## Ti₃O in P312, #149, at 300 K
r2SCAN results
cutoff frequency for 50% of the phonon heat transport in 100 nm grains: 124 1/cm
cutoff frequency for 90% of the phonon heat transport in 100 nm grains: 231 1/cm

## ilmenite CdTiO3 in R-3
r²SCAN+U results
ΔEf: -2.56 eV per atom
measured: formation enthalpy -2.551 eV/atom (298 K, Barin's thermochemical tables)

## SiSe₂ in I4/mcm, #140, B(Si) center
DD-RSH-CAM results
acceptor ionization energy (0/-): 1.22 eV
trap depth Ec − Et (0/-): 2.06 eV

## La₂Ni₄GaGe₃ in P-4m2, #115
r2SCAN results
mean Bader effective charge QB of La: 1.54 e
mean Bader effective charge QB of Ni: -0.45 e
mean Bader effective charge QB of Ga: 0.01 e
mean Bader effective charge QB of Ge: -0.43 e

## glassy Si₀.₅₂Mg₀.₃₇Al₀.₁₁O₁.₅₇₅
r²SCAN+rVV10 results
remark: a learned potential made the glass
mass per unit volume: 2.69 g/cm3

## ordered W₀.₅Mo₀.₅S₀.₅Te₁.₅ in P2₁/m, #11
LDA results
remark: doubtful
effective mass of electrons: 0.61 mₑ

## Rb₂KRhF₆ in Fm-3m, #225
r2SCAN results
density of states effective mass for electrons: 7.5 mₑ
conduction band effective density of states Nc at 300 K: 5.1e+20 cm⁻³
energy distance from the lowest conduction band to the next: 0.05 eV
effective mass of a hole (m*h): 21 mₑ
valence-band density-of-states effective mass: 39 mₑ
NV (300 K): 6.2e+21 cm⁻³

## Rb3TlO3 in P21/c
HSE06 results
theoretical minimum direct energy gap: 2.86 eV
theoretical band gap including spin-orbit coupling: 2.85 eV
theoretical smallest same-k valence-to-conduction gap with SOC: 2.87 eV

## Ge₇Si₆C in R3m, #160
LDA results
electronic DOS in a window of about ±0.4 eV centered on the Fermi energy: 0.075 states/eV per atom

## alpha-Li₃AlH₆(12-32)
r²SCAN+rVV10 results
specific surface energy: 0.58 J m-2

## MoSi2-type OsAl₂(001) on tetragonal CuGaS₂(110)
r²SCAN+rVV10 results
work of separation per unit area: 1.69 J m-2
shortest film–substrate distance: 2.31 Å
potential step due to the interface dipole: -1.78 eV

## ramsdellite TiO₂, -1% biaxial strain in the (100) plane
G0W0+BSE results
binding energy Eb of the lowest-energy direct exciton: 0.534 eV
excitation energy of the lowest-lying bright excitonic state: 3.763 eV
589 nm refractive index with excitonic contributions included: 2.491
measured: TiO2 (P42/mnm): exciton binding 0.004 eV (by wavelength-modulated optical absorption, on a single crystal); unstrained TiO2 (phase not stated): refractive index 2.5 (white pigment)